Computed values

When Ni2FeGeO6 (P1) is calculated with r2SCAN+U and HSE06 (remark: signs depend on the cell's orientation), the piezoelectric tensor component e11 is -0.29 C/m², the piezoelectric tensor component e12 is 0.25 C/m², the piezoelectric tensor component e13 is 0.10 C/m², the piezoelectric tensor component e14 is -0.10 C/m², the piezoelectric tensor component e15 is 1.01 C/m² and the piezoelectric tensor component e16 is 0.39 C/m².
When PaO(PO4) (C2/c) is calculated with r²SCAN, the electron density-of-states effective mass is 33 m0, the effective density of states in the conduction band at 300 K is 4.8e+21 cm^-3, the energy distance from the lowest conduction band to the next is 0.00 eV, the effective mass of holes is 3.6 m0, the m_h* (DOS) is 9.8 m0 and the VB effective density of states at 300 K is 7.7e+20 cm^-3.
We ran r2SCAN shifted to the HSE06 gap on GaO (P41212) and found that its direct absorption onset at α = 1 μm⁻¹ is 4.92 eV, its computed onset energy in excess of the band gap E_g is 0.06 eV, its direct absorption onset at α = 10 μm⁻¹ is 4.97 eV, its coefficient of direct absorption for 589 nm light is 0.00 per μm and its ideal PCE at 0.5 μm absorber thickness (direct transitions only) is 0.0 %.
When GeInSbTe4 (Cm) (on the lattice of GeBiSbTe4) is calculated with DFT-LDA, the density of states within about 0.4 eV of the Fermi energy is 0.272 states/eV per atom.
We ran r²SCAN on SrRuRh2Ga4 (R-3m) and found that its colour parameter L* is 76, its CIELAB a* is -2, its CIELAB yellow-blue coordinate b* is 6 and its C* is 6.
We ran r²SCAN on Zr5Pd (Cmmm) and found that its ε_2^inter(3 eV) is 14 and its ε_2^inter(5 eV) is 10.
We ran rVV10 on C6H8Bi8S8 (C2/m) (at 3 GPa) (remark: doubtful: the cells may differ in a second way, such as a distortion that only some of them made, so their differences needn't come from the stated change) and found that its density of states within about 0.4 eV of the Fermi energy is 0.245 states/eV per atom.
We ran r²SCAN on RhCo3Pt2 (P2/m) and found that its volume per atom is 13.3 A^3/atom.
We ran r2SCAN+rVV10 shifted to the HSE06 gap on GaSiAsTe (P3m1) and found that its computed onset energy in excess of the band gap E_g is 0.94 eV, its direct absorption onset at α = 10 μm⁻¹ is 2.38 eV, its coefficient of direct absorption for 589 nm light is 2.7 per μm and its ideal PCE at 0.5 μm absorber thickness (direct transitions only) is 15.3 %.
When Ni2AuSi (P4/mmm) is calculated with DFT-LDA, the density of states within about 0.2 eV of the Fermi energy is 0.706 states/eV per atom and the ⟨v_F⟩ is 3.302 10⁵ m/s.
When the SrNi2P4 (111) surface (Fddd) (Sr termination above 2 P) is calculated with r²SCAN, the work function is 3.28 eV.
We ran HSEsol+SOC on Na3ClBr2 (P-3m1) and found that its computed minimum vertical band gap is 5.201 eV, its hole eff. mass (directional harmonic avg.) is 1.033 m0, its Hill shear modulus is 13.76 GPa, its VRH Young's modulus is 34.53 GPa, its C11 is 40.88 GPa and its C12 is 13.60 GPa.
When the tetragonal Ga2AsP(100) [zincblende (110)]/orthorhombic Bi2S3(100) heterojunction is calculated with r2SCAN+rVV10 with HSE06 band edges, the VBM of Ga2AsP relative to Bi2S3 is 1.34 eV.
When interstitial O in amorphous La2Hf2O7 (mean over sites) is calculated with r²SCAN (remark: the same calculation in HSE06 failed its lab check; a learned potential made the glass), the trap level E_t − E_v (+/0) is 0.03 eV, the trap level E_t − E_v (0/-) is 1.20 eV, the trap level E_t − E_v (-/2-) is 0.61 eV and the trap level E_t − E_v (0/2-) is 0.91 eV.
When p-type conduction in scheelite-type BaWO4 (I41/a) is calculated with HSE06 + spin-orbit coupling, the Seebeck coefficient at 300 K and a carrier concentration of 1e+18 cm⁻³ is 730 uV/K, the Seebeck coefficient at 300 K and a carrier concentration of 1e+19 cm⁻³ is 533 uV/K, the Seebeck coefficient at 300 K and a carrier concentration of 1e+20 cm⁻³ is 340 uV/K and the Seebeck coefficient at 300 K and a carrier concentration of 1e+21 cm⁻³ is 173 uV/K.
When LaAu2ZnGe (I-4m2) is calculated with r²SCAN, the volume per atom is 21.0 A^3/atom.
We ran r²SCAN on the double perovskite Sr2AlTaO6 (111) surface (Fm-3m) (half a plane of Al termination above SrO3) and found that its surface relaxation Δz of the outer Al atoms (relative to the slab center, outward positive) is -0.62 Å.
When RbTl2V3F12 (R-3m) is calculated with r2SCAN+U, the electric field gradient V_zz at Rb is 3.98 ×10²¹ V/m², the η of the EFG at Rb is 0.00, the magnitude of the Rb quadrupole coupling constant is 12.8 MHz, the highest nuclear quadrupole resonance frequency of rubidium is 6.42 MHz, the electric field gradient V_zz at Tl is -13.8 ×10²¹ V/m² and the η of the EFG at Tl is 0.00.
We ran GGA-PBEsol on Y2Zr2N3 (R-3m) (remark: the magnetic order is undecided) and found that its magnetic moment is 0.05 μ_B/atom.
We ran r2SCAN shifted to the HSE06 gap on RbV3O6(SeO3)2 (P63) and found that its refractive index for 589 nm light polarised normal to the c axis is 2.27 and its RI at 589 nm (along c) is 1.96.
When La2ZrN2Te2 (I4/mmm) is calculated with HSE, the computed band gap is 1.07 eV.
We ran r²SCAN on YScPdCu (F-43m) and found that its copper 3d occupation number per atom is 9.7 and its Cu 3d-band center vs. E_F (occupied states) is -3.18 eV.
When hcp Re is calculated with GGA-PBE, the volume per atom is 14.9 A^3/atom. As measured, Re (P63/mmc) has a volume of 14.71 Å³/atom (diffraction).
When NbVSe4 (P-6m2) is calculated with r2SCAN + spin-orbit coupling, the MAE density is -2.10 MJ/m³, the magnetic anisotropy ΔE is -0.85 meV per magnetic atom and the spin-only saturation magnetization μ₀M_s is 0.17 T.